First-principles data

## Mg31NiO32 [Pm-3m], at 600 K
r²SCAN+U results
median free path (heat carriers): 73 nm
median speed (heat carriers): 6.2 km/s
median lifetime (heat carriers): 12 ps

## SnSb₂O₆ [Pnma, no. 62], no spin
r2SCAN results
volume: 13.3 Å³/atom

## ZrNbRuC(11-20) surface [P-6m2, no. 187], 4.7 Å film
PBEsol results
surface energy: 2.53 J/m2

## SiAs₄Te₇ [P-3m1, no. 164]
r²SCAN+rVV10 shifted to the HSE06 gap results
calculated onset above band gap: 0.04 eV
onset of direct absorption at 10 per μm: 0.50 eV
direct absorption at 589 nm: 130 per μm
efficiency of an ideal solar cell 0.5 μm thick by direct absorption: 6.4 %

## CsBa₂Al₂F₁₁ [I4/mmm, no. 139]
r2SCAN results
energy above hull: 0.0 meV/atom
cohesive energy: 5.31 eV/atom
density: 4.27 g/cm³

## Cs₂Li₂PaS₄ [C2/m, no. 12]
r²SCAN+rVV10 results
formation energy: -1.72 eV/atom

## ZrNbCu [P4/nmm, no. 129]
r2SCAN results
shear modulus: 48.3 GPa
Young's modulus: 130 GPa
Poisson ratio: 0.34
density: 7.83 g/cm³
hydrostatic bulk modulus: 136 GPa
universal anisotropy index: 0.03

## Sr₂Au₂Al [Fdd2, no. 43]
r2SCAN results
mean Bader charge (Sr): 1.35 e
mean Bader charge (Au): -1.84 e
mean Bader charge (Al): 0.98 e

## Sc₃CoAl₃Ge₂ [P-62m, no. 189]
r2SCAN results
quadrupole coupling size (Co): 20.8 MHz
highest NQR line (Co): 4.45 MHz
field gradient Vzz (Al): -2.39 ×10²¹ V/m²
field gradient's asymmetry (Al): 0.30
quadrupole coupling size (Al): 8.47 MHz
highest NQR line (Al): 2.50 MHz

## chalcopyrite CuGaSe₂
HISS results
remark: without LO-TO splitting
highest zone-center phonon frequency: 257 cm-1
lab value: highest zone-centre phonon = 273 cm⁻¹ (chalcopyrite, single crystal, E mode, Raman)

## CuGeP₂(110) surface [I-42d, no. 122], 3.7 Å film
PBEsol results
density of states within about 0.2 eV of the Fermi level: 0.633 states/eV per atom

## LiIO3 [P63]
r²SCAN shifted to the HSE06 gap results
onset of direct absorption at 1 per μm: 5.33 eV
calculated onset above band gap: 0.08 eV
onset of direct absorption at 10 per μm: 5.47 eV
direct absorption at 589 nm: 0.00 per μm
efficiency of an ideal solar cell 0.5 μm thick by direct absorption: 0.0 %

## MgS(100) [Fm-3m]/Nd₂S₃(100) [Pnma] heterojunction
r²SCAN+rVV10 with HSE06 band edges results
remark: 4f levels left out
valence offset (film less substrate): 0.30 eV
conduction offset (film less substrate): 2.71 eV

## AgGaCr₄S₈ [F-43m, no. 216]
r²SCAN with spin–orbit coupling results
magnetic anisotropy constant: -0.043 MJ/m³

## MgZnSe₂ [P-4m2, no. 115], Zn on the Se site (ZnSe)
r²SCAN+rVV10 with HSE06 band edges results
remark: further charges may be stable
zero phonon line (electron capture at charge +2): 1.51 eV
relaxation energy (electron capture at charge +2): 1.10 eV

## full-Heusler Co₂FeAl, +2.4% biaxial strain in the (110) plane, other dimensions held
PBEsol results
density of states within about 0.2 eV of the Fermi level: 0.275 states/eV per atom
mean Fermi velocity: 6.091 10⁵ m/s
spin polarisation near the Fermi level: 58.51 %
largest spin moment on one atom: 2.737 μB
magnetocrystalline anisotropy (positive for an easy axis): -0.011 meV/atom
magnetocrystalline anisotropy per volume (positive for an easy axis): -0.157 MJ/m³
lab value: CoFe0.5Al0.5 (Pm-3m): ordered moment = 2.68 μB (film, 10 nm, for Fe, 300 K, XMCD sum rules)

## TiW [Pmmn, no. 59]
r2SCAN results
states at the Fermi level: 1.01 per eV per atom

## Na₄Ga₃Si₃O₁₂Cl sodalite
r2SCAN results
vibrational free energy (50 K): 76 meV/atom
vibrational free energy (100 K): 75 meV/atom
vibrational free energy (200 K): 65 meV/atom
vibrational free energy (298 K): 48 meV/atom
vibrational free energy (600 K): -38 meV/atom
vibrational free energy (1000 K): -206 meV/atom

## Ba₄AuO [I4₁/a, no. 88]
r2SCAN results
mean Bader charge (Ba): 0.84 e
mean Bader charge (Au): -1.85 e
mean Bader charge (O): -1.51 e

## CrTi₅N₆ [C2/m, no. 12]
HSE06 results
calculated band gap: 0.00 eV

## CaSnWO₆ [P-31c, no. 163]
r2SCAN results
remark: without LO-TO splitting
highest zone-center phonon frequency: 783 cm-1

## ScAl4N5 [Imm2]
PET-OMAD-S (machine-learned potential) results
lowest optical phonon at the zone centre (negative if imaginary): 152.8 cm⁻¹

## Cr3VO6 [R-3]
r²SCAN+U+rVV10 results
density: 5.16 g/cm³
energy above competing phases: 1 meV/atom

## CaYZn₂ [Fm-3m, no. 225]
rMS-RPBEl results
calculated band gap: 0.00 eV